DFT results

At the HSE06+D3(BJ) level, AsS2 in P2_1 shows a calculated band gap of 1.93 eV. According to PBEsol+D3, Al2BN2P in Imm2 (using the Ga2BN2P cell parameters) has a calculated band gap of 0.94 eV. At the DFT-HSE06 level, the random-alloy phase of La3Ir0.5Nb0.5O7 in Cmcm shows a calculated band gap of 1.56 eV. According to DFT-HSE06, Ba3GeO in I4/mcm has a calculated band gap of 0.32 eV. As measured, Ba3GeO (orthorhombic inverse perovskite, Pnma) has a band gap of 0.58 eV (ceramic, 300 K, diffuse reflectance). At the MN12-L level, the palladium nickel silicide PdNiSi2 in P4mm shows a calculated band gap of 0.00 eV. At the DFT-HSE06 level, C4H16N10O6S in P-1 shows a calculated band gap of 5.19 eV. According to DFT-HSE06, KGdMgTe3 in Cmcm has a calculated band gap of 2.33 eV. At the DFT-HSE06 level, the lanthanum bismuth antimonide La2BiSb in R-3m shows a calculated band gap of 0.00 eV.